Calculations on C14H10N4O6 (P21/c, monoclinic) with r2SCAN+rVV10 shifted to the HSE06 gap yield an absorption threshold for vertical transitions at α = 1 μm⁻¹ of 2.95 eV, a calculated blueshift of the absorption onset from the bandgap of 0.14 eV, an absorption threshold for vertical transitions at α = 10 μm⁻¹ of 2.95 eV, a direct-transition absorption coefficient α(589 nm) of 0.00 per μm and an ideal solar cell efficiency for a 0.5 μm thick absorber with direct absorption only of 4.0 %.
Calculations on TiNiGa (P-62m, hexagonal) with DFT (r2SCAN) yield an interband imaginary permittivity ε″ at 3 eV of 19 and an interband imaginary permittivity ε″ at 5 eV of 8.5.
Calculations on Li2MnGeSe4 (Pmn21) with DFT (r2SCAN) yield an energy offset ΔE to the next same-spin valence band of 0.00 eV.
Calculations on C6N4 (P21/c, monoclinic) with r2SCAN+D3(BJ) (remark: doubtful) yield a directional harmonic mean hole mass ⟨1/m_h*⟩⁻¹ of 2.026 mₑ.
With hybrid DFT (HSE06), we obtain for ScRhPd2 (P4/mmm, tetragonal) an average volume per atom of 15.4 Å^3/atom.
With DFT (r2SCAN), we obtain for Sr2Pd4In3 (Cmce, orthorhombic) an average volume per atom of 21.9 Å^3/atom.
With DFT (r2SCAN), we obtain for SrY2Al9 (R-3m) a wavelength of the reflectance dip of 520 nm and a reflectivity at the dip of 62 %.
Calculations on InSbF6 (C2/m, monoclinic) (+0.75% shear strain between [100] and [010]) with DFT (PBEsol) yield a static dielectric constant ε_0 of 9.2.
With DFT (r2SCAN), we obtain for KRuO3 (P21/c, monoclinic) (remark: doubtful) a conduction-band effective mass of 4.50 mₑ.
With MACE-MPA-0+D3(BJ) (machine-learned potential), we obtain for ScZrTaO6 (P42nm, tetragonal) a bulk modulus B of 200 GPa.
Calculations on NiRhTeO6 (P42nm, tetragonal) with r2SCAN+U yield a 3d-projected electron count per Ni site in the occupied bands of 8.1, an occupied Ni 3d band center relative to the valence band maximum of -3.04 eV, a 4d-projected electron count per Rh site in the occupied bands of 6.9, an occupied Rh 4d band center relative to the valence band maximum of -3.38 eV, a 5s-projected electron count per Te site in the occupied bands of 0.8 and an occupied Te 5s band center relative to the valence band maximum of -10.78 eV.
Calculations on Hg2Cd2ZnSe5 (C2) with hybrid DFT (HSE06) yield a calculated energy gap of 0.93 eV.
Calculations on Zr8O3N (C2/m, monoclinic) with DFT (r2SCAN) yield a bulk modulus B of 171 GPa.
Calculations on Sr2MgPd4Bi3 (P-4m2, tetragonal) with r2SCAN+rVV10 yield a 4d-projected electron count per Pd site in the occupied bands of 9.5, a centroid of the occupied Pd 4d PDOS (E_F = 0) of -3.08 eV, a 6s-projected electron count per Bi site in the occupied bands of 1.7, a centroid of the occupied Bi 6s PDOS (E_F = 0) of -11.44 eV, a 6p-projected electron count per Bi site in the occupied bands of 3.9 and a centroid of the occupied Bi 6p PDOS (E_F = 0) of -3.08 eV.
Calculations on Bi3S3O2 (I4/mmm, tetragonal) (+1.6% biaxial strain in the (001) plane) with PET-OMat-S+D3(BJ) (machine-learned potential) yield an average volume per atom of 20.8 Å^3/atom. Measurements on unstrained Bi3S3O2 (I4/mmm) find a volume of 20.31 Å³/atom (diffraction).
Calculations on BiCoPaO5 (C2/c) with r2SCAN+U yield a convex hull distance ΔE_hull of 164 meV atom⁻¹, a ρ of 7.80 g/cm^3 and a DFT+SOC formation energy of -2.308 eV/atom.
Calculations on the interface of In0.1875Al0.125Ga0.6875As with In0.125Al0.375Ga0.5As0.8125P0.1875, coherently strained to (001)-oriented GaAs with HSE06 + SOC yield a band offset CBM(In0.125Al0.375Ga0.5As0.8125P0.1875) − CBM(In0.1875Al0.125Ga0.6875As) of 0.378 eV, a band offset VBM(In0.1875Al0.125Ga0.6875As) − VBM(In0.125Al0.375Ga0.5As0.8125P0.1875) of 0.266 eV, a calculated bandgap of In0.1875Al0.125Ga0.6875As of 1.23 eV and a calculated bandgap of In0.125Al0.375Ga0.5As0.8125P0.1875 of 1.87 eV.
Calculations on TlAgPuBr5 (C2/c, monoclinic) with r2SCAN+U yield a formation energy from the elements of -1.33 eV/atom.
With r2SCAN with HSE06 band edges, we obtain for Cd vacancy in TlCd(NO2)3 (R3) (in equilibrium with the phases into which the crystal would decompose) (remark: further charges may be stable) a defect formation enthalpy with the Fermi energy at midgap of 1.55 eV.
With DFT (r2SCAN), we obtain for SrPtO3 (Cmcm) a formation energy from the elements of -1.72 eV/atom.
Calculations on RbAgCdS2 (P2/c, monoclinic) with PET-OMAD-S (machine-learned potential) yield a bulk modulus B of 20 GPa.
Calculations on Cd4BeTe5 (I-4) with r2SCAN+rVV10 yield a vibrational free energy at 50 K of 23 meV atom⁻¹, a vibrational free energy at 100 K of 16 meV atom⁻¹, a vibrational free energy at 200 K of -13 meV atom⁻¹, a vibrational free energy at 298 K of -52 meV atom⁻¹, a vibrational free energy at 600 K of -217 meV atom⁻¹ and a vibrational free energy at 1000 K of -495 meV atom⁻¹.
Calculations on ScIrPtAl (F-43m, cubic) with DFT (r2SCAN) yield a Re(ε) at 633 nm of -4.8 and an imaginary dielectric function ε_2(633 nm) of 13.
Calculations on the (10-11) NiAs-type TiAs surface (P63/mmc, hexagonal) with r2SCAN+rVV10 yield a surface energy γ of 1.75 J m⁻².
Calculations on a tetragonal TiAl(101) contact to trigonal SrMg2As2(0001) with r2SCAN+rVV10 with HSE06 band edges (remark: this method failed a lab check: a barrier's change between two metals on one substrate) yield an electron barrier height of 0.445 eV and a hole barrier height of 1.41 eV.
With DFT (r2SCAN), we obtain for the (010) Ag3F8 surface (P21/c, monoclinic) (F-terminated, with Ag and F beneath, from the bulk band edges) a surface electron affinity (EA) of 8.78 eV.
Calculations on CdInBiTe (R3m) with hybrid DFT (HSE06) yield a calculated energy gap of 0.00 eV.
With r2SCAN + SOC, we obtain for Ca2Ti2O5Se2 (C2/m, monoclinic) a valence-band spin splitting Δ_v of 0.00 meV, a VB spin-splitting coefficient α of 0.00 eV Å, a spin splitting Δ_CB of 0.00 meV and a spin-splitting coefficient α_CB of 0.00 eV Å.
With DFT (PBEsol), we obtain for Ba5Bi4 (Cmce, orthorhombic) (at 1 GPa) an average volume per atom of 40.3 Å^3/atom.
Calculations on Ta at the La position (TaLa) in La18.18O63.64Si18.18 glass (mean over sites, Fermi level at the valence band's top, against bcc Ta and double hcp La) with DFT (r2SCAN) (remark: the same calculation in HSE06 failed its lab check; a learned potential made the glass) yield a defect formation energy E_f in the +2 charge state of -1.66 eV, a defect formation energy E_f in the +1 charge state of 1.63 eV, a defect formation energy E_f in the 0 charge state of 5.41 eV and a defect formation energy E_f in the -1 charge state of 9.43 eV.
Calculations on CaCo2O4 (I41/a, tetragonal) with r2SCAN+U+rVV10 yield an average volume per atom of 10.9 Å^3/atom.
Calculations on ordered Hg0.4Zn0.6Se0.8Te0.2 (R3m, rhombohedral) (at 2 GPa) with hybrid DFT (HSE06) yield a calculated E_g (direct) of 0.716 eV.